Simulation summary

r2SCAN+rVV10 with HSE06 band edges run on RbI3 [Pnma, No. 62], selenium at the iodine position, multiplicity 4, Wyckoff letter c, fractional position 0.13, 0.25, 0.54 finished: unpaired electron number in the q = +1 state = 0.00, unpaired electron number in the q = 0 state = 1, unpaired electron number in the q = -1 state = 0.00
PET-OMat-S (machine-learned potential) run on PdCuSn6 [P-1, No. 2] finished: V/N = 24.5 Å3/atom
r2SCAN+U run on V6O11F [C2] finished: product of resistivity and electron mean free path along the least favourable axis = 97.3 ×10⁻¹⁶ Ω m², spin polarization P of the electric current = 100 %
HSEsol run on HfCu3Se4 [P-43m, No. 215] finished: computed band gap = 0.00 eV
r2SCAN with HSE06 band edges run on Ca3AlP3 [Pnma, No. 62], lanthanum at the calcium position, 4c position, (x, y, z) = (0.07, 0.25, 0.1), growth chemical potentials minimizing the defect's E_form finished: charge-state +1 formation energy (EF at the VB maximum) = -0.88 eV, charge-state 0 formation energy (EF at the VB maximum) = 0.66 eV
DFT (PBEsol) run on GaB4As3PSb [P1, No. 1], under uniaxial strain of -1.6% in the [100] direction (remark: without LO-TO splitting) finished: highest-frequency Γ mode without LO–TO splitting = 705 cm^-1
DFT (r2SCAN) run on Nb6RuAl [Pm-3, No. 200], 99Ru Mössbauer spectrum finished: δ(Ru) relative to metallic Ru = 0.17 mm/s, quadrupolar coupling constant at the Ru nucleus = 0.00 mm/s
DFT (r2SCAN) run on Hf11Ni4Zn9 [Cmmm] finished: electronic density of states N(EF) with SO coupling = 0.49 per eV per atom, cohesive energy with SOC = 4.41 eV atom⁻¹
DFT (r2SCAN) run on Ca2AlRuO6 [P4/mmm, No. 123] finished: computed smallest direct band-gap energy Eg,dir = 1.14 eV
r2SCAN+SOC run on GaGdO3 [Cmcm] finished: maximum atom-resolved spin moment = 6.735 Bohr magnetons, maximum absolute local orbital moment = 0.007 Bohr magnetons
DFT (r2SCAN) run on MgZr4Zn3 [P4/mmm, No. 123] finished: plasma frequency ωp = 2.07 eV, RMS Fermi velocity = 3.73 ×10⁵ m/s, ρ0λ product = 44.6 ×10⁻¹⁶ Ω m², minimum plasma energy ħω_p = 2.06 eV, maximum Drude plasma frequency = 2.08 eV, ρλ along the most favorable axis = 44.1 ×10⁻¹⁶ Ω m²
r2SCAN+rVV10 run on YAuS2 [R-3m] finished: electron effective mass for density of states calculations = 2.0 m0, effective density of states in the conduction band at 300 K = 7.3e+19 cm⁻³, gap to the next-higher conduction band = 1.78 eV, effective mass (holes) = 0.58 m0, mh* (DOS) = 0.95 m0, effective valence band density of states (300 K) = 2.3e+19 cm⁻³
DFT (r2SCAN) run on LaRhAs [P63/mmc, No. 194] finished: spectral width of the indefinite-permittivity range = 0.00 eV, mean imaginary dielectric constant ε₂ due to interband transitions at wavelengths of 800 to 2500 nm = 24
PBEsol+SOC run on Zr2CuSb3 [P-4m2, No. 115] finished: total e–ph coupling constant = 0.43, relative contribution of the three lowest phonon branches to λ = 34 %, Tc = 0.39 K, Tc^aniso = 0.43 K, McMillan Tc = 0.45 K, superconducting transition temperature from the Allen–Dynes formula = 0.46 K
DFT (r2SCAN) run on Cd3V2O8 [Cmce] finished: formation enthalpy = -2.03 eV atom⁻¹
r2SCAN+rVV10 with HSE06 band edges run on MgCd4Te5 [I-4m2, No. 119], indium at the cadmium position, Wyckoff 4e, fractional coordinates (0, 0, 0.2), defect formation energy minimized over allowed chemical potentials (remark: further charges may be stable) finished: formation energy with the Fermi level at midgap = 0.03 eV
r2SCAN+U run on Ca2Mn3O8 [C2/m, No. 12], calculated at 300 K finished: frequency at which the normalised accumulated lattice thermal conductivity for 100 nm crystallites reaches 50% = 119 cm^-1, frequency at which the normalised accumulated lattice thermal conductivity for 100 nm crystallites reaches 90% = 276 cm^-1
vdW-DF3-opt2 run on Y3Mn2Ge7 [Cmmm, No. 65], silicon at the germanium position (site 2 of 4), 14.3% Si-doped finished: electronic density of states near the Fermi level (within about 0.4 eV) = 0.591 states/eV per atom
DFT (r2SCAN) run on Cs2SiF6 [Fm-3m, No. 225] finished: V/N = 19.5 Å3/atom [measured: volume = 19.52 Å³/atom (diffraction)]
DFT (r2SCAN) run on Ca2PdPt [Fm-3m, No. 225] finished: plasma frequency ωp = 3.54 eV, RMS Fermi velocity = 7.06 ×10⁵ m/s, ρ0λ product = 29.3 ×10⁻¹⁶ Ω m²
DFT (r2SCAN) run on YScSe3 [Cmcm, No. 63] finished: V/N = 23.7 Å3/atom
DFT (r2SCAN) run on Ba5Mg4Zn4 [I4/m, No. 87] finished: plasma frequency ωp = 2.29 eV, RMS Fermi velocity = 2.89 ×10⁵ m/s, ρ0λ product = 29.6 ×10⁻¹⁶ Ω m², minimum plasma energy ħω_p = 1.80 eV, maximum Drude plasma frequency = 3.03 eV, ρλ along the most favorable axis = 17.3 ×10⁻¹⁶ Ω m²
DFT (r2SCAN) run on HfBe2 [P6/mmm, No. 191] finished: shear elastic modulus = 111 GPa, E = 259 GPa, lateral contraction ratio ν = 0.17, crystal density = 8.33 g cm⁻³, K = 131 GPa, elastic anisotropy index Aᵁ = 0.42 [measured: density = 8.322 g/cm³ (X-ray density)]
r2SCAN+rVV10 run on GdPdSi3 [I4mm] finished: V/N = 17.2 Å3/atom
HSE06+SOC run on c-Zr3N4 [I-43d, No. 220], p-type transport finished: Seebeck coefficient (1e+18 cm⁻³ doping, 300 K) = 519 μV/K, Seebeck coefficient (1e+19 cm⁻³ doping, 300 K) = 324 μV/K, Seebeck coefficient (1e+20 cm⁻³ doping, 300 K) = 152 μV/K, Seebeck coefficient (1e+21 cm⁻³ doping, 300 K) = 51 μV/K
DFT (r2SCAN) run on LaNiZnN [P4/nmm, No. 129] finished: density of states at the Fermi energy = 0.20 per eV per atom
DFT (r2SCAN) run on BaPdIn2Ge [I4mm] finished: ħω_p (intraband, unscreened) = 4.95 eV, lowest bare plasma energy over all polarisations = 4.48 eV, lowest plasmon frequency = 11.68 eV, αs (opaque sample) = 44 %, visible light transmission (VLT) through a 10 nm film = 20 %, spectral width of the indefinite-permittivity range = 0.00 eV
hybrid DFT (HSE06) run on Mg2AuGaSe4 [I-42m, No. 121] finished: V/N = 25.5 Å3/atom
r2SCAN+rVV10 run on PoS2 [C2/m] finished: Po 6p orbital occupancy per atom = 3.5, centroid of the occupied Po 6p PDOS (E_VBM = 0) = -2.78 eV, S 3p orbital occupancy per atom = 4.3, centroid of the occupied S 3p PDOS (E_VBM = 0) = -3.73 eV
r2SCAN+U+rVV10 shifted to the HSE06 gap run on NiBr2 [R-3m, No. 166] finished: n∞ = 2.09, high-frequency dielectric constant ε∞ = 4.35, index of refraction at 589 nm = 2.16, long-wavelength birefringence = 0.074, optical anisotropy Δn (589 nm) = 0.085, νd = 18
PET-OMat-S (machine-learned potential) run on HfPt2Ag [P4/mmm, No. 123] finished: lowest optical phonon frequency at Γ (imaginary shown as negative) = 93.01 cm^-1
r2SCAN+rVV10 run on KTe2F9 [P-1] finished: slope of Eg versus pressure = 13.9 meV/GPa, computed dE_g/d ln V = -0.33 eV, computed volume deformation potential of the minimum direct band gap = -0.07 eV, K = 23.8 GPa